{"compound": "SrBeO2", "space_group": "P3_121", "method": "DFT-HSE06", "theoretical band gap E_g [eV]": 6.29}
{"compound": "Rb2PaCl4F2", "space_group": "C2/m", "method": "DFT-HSE06", "theoretical band gap E_g [eV]": 3.35}
{"compound": "GeAs2Te4", "space_group": "R-3m", "method": "optB88-vdW", "theoretical band gap E_g [eV]": 0.24}
{"compound": "TlHgSbTe3", "space_group": "Cmc2_1", "method": "r²SCAN+rVV10", "theoretical band gap E_g [eV]": 0.38}
{"compound": "CaAg2(CO3)2", "space_group": "R-3", "method": "DFT-HSE06", "theoretical band gap E_g [eV]": 3.31}
{"compound": "spinel magnesium orthogermanate", "method": "DFT-HSE06", "theoretical band gap E_g [eV]": 5.22, "experimental value": "Mg2GeO4 (spinel, Fd-3m): optical gap = 5.1 eV (film, spectroscopic ellipsometry)"}
{"compound": "Ga2TaBiO8", "space_group": "Cmmm", "system": "at the lattice parameters of Ga2TaSbO8", "method": "DFT-PBEsol", "theoretical band gap E_g [eV]": 0.47}
{"compound": "Ba3P3O10Cl", "space_group": "Pca21", "method": "r²SCAN0", "theoretical band gap E_g [eV]": 8.18}
{"compound": "KAlSbH", "space_group": "R3m", "system": "+2% biaxial strain in the (0001) plane, other dimensions held", "method": "DFT-r2SCAN", "theoretical band gap E_g [eV]": 2.10}
{"compound": "CdPbSn2S3Se", "space_group": "Pm", "system": "at the lattice parameters of PbGeSn2S3Se", "method": "DFT-HSE06", "theoretical band gap E_g [eV]": 0.00}
{"compound": "BiAlCl6", "space_group": "R-3", "method": "DFT-r2SCAN", "theoretical band gap E_g [eV]": 3.66}
{"compound": "monoclinic hafnium oxide", "method": "DFT-HSE06", "theoretical band gap E_g [eV]": 5.72, "experimental value": "band gap = 5.8 eV (monoclinic)"}
{"compound": "HI3O8", "space_group": "P21/c", "method": "r²SCAN+rVV10", "theoretical band gap E_g [eV]": 2.87}
{"compound": "PdPtB", "space_group": "P2/m", "method": "vdW-DF-cx", "theoretical band gap E_g [eV]": 0.00}
{"compound": "TlAmBr3", "space_group": "Cmcm", "method": "DFT-HSE06", "theoretical band gap E_g [eV]": 1.64}
{"compound": "YSn2N3", "space_group": "P-3m1", "method": "DFT-HSE06", "theoretical band gap E_g [eV]": 0.00}
{"compound": "ilmenite-type ZnTiO3", "space_group": "R-3", "system": "start: r²SCAN", "method": "GW (G₀W₀@r²SCAN)", "theoretical band gap E_g [eV]": 5.12, "experimental value": "band gap = 3.1 eV"}
{"compound": "Ti4CBi2", "space_group": "I4/mmm", "method": "DFT-r2SCAN", "theoretical band gap E_g [eV]": 0.00}
{"compound": "CBTSe (BaCu2SnSe4)", "space_group": "Ama2", "method": "DFT-HSE06", "theoretical band gap E_g [eV]": 1.57, "experimental value": "band gap = 1.72 eV (powder)"}
{"compound": "Sc3Cu2Zn", "space_group": "P4/mmm", "method": "DFT-HSE06", "theoretical band gap E_g [eV]": 0.00}
{"compound": "RuNi4Ga5", "space_group": "P4/mmm", "system": "(110) surface, 4.2 Å film", "method": "DFT-HSE06", "theoretical band gap E_g [eV]": 0.00}
{"compound": "SrO3", "space_group": "Aea2", "method": "DFT-r2SCAN", "theoretical band gap E_g [eV]": 2.88}
{"compound": "Au(O2)F", "space_group": "C222_1", "method": "r²SCAN+rVV10", "theoretical band gap E_g [eV]": 1.01}
{"compound": "Li2SnSiTe4", "space_group": "I-42m", "method": "DFT-r2SCAN", "theoretical band gap E_g [eV]": 1.05}
{"compound": "Mg2Pb2SSe3", "space_group": "P3m1", "method": "DFT-HSE06", "theoretical band gap E_g [eV]": 1.98}
{"compound": "AgPdF4", "space_group": "P2_1/c", "method": "DFT-HSE06", "theoretical band gap E_g [eV]": 1.29}
{"compound": "moganite (silica)", "system": "(100)-plane biaxial strain: +1.5%", "method": "DFT-HSE06", "theoretical band gap E_g [eV]": 7.48, "experimental value": "unstrained SiO2 (amorphous, fused silica): band gap = 9.0 eV (298 K)"}
{"compound": "ordered SrSe0.8Te0.2", "space_group": "Immm", "system": "[001] axis strained by +3.6%, remaining dimensions unchanged", "method": "DFT-HSE06", "theoretical band gap E_g [eV]": 2.77}
{"compound": "Si", "space_group": "C2/m", "system": "+2% uniaxial strain along [100]", "method": "DFT-HSE06", "theoretical band gap E_g [eV]": 0.90, "experimental value": "unstrained Si (phase not stated): band gap = 1.17 eV (near 0 K)"}
{"compound": "GdY3V4O16", "space_group": "C222", "method": "DFT-HSE06", "theoretical band gap E_g [eV]": 4.48}
{"compound": "potassium lead tribromide (KPbBr3)", "space_group": "Cmcm", "method": "DFT-HSE06", "theoretical band gap E_g [eV]": 3.60}
{"compound": "ordered Cd0.25Mg0.75O", "space_group": "P-4m2", "method": "PBEsol+SOC", "theoretical band gap E_g [eV]": 1.69}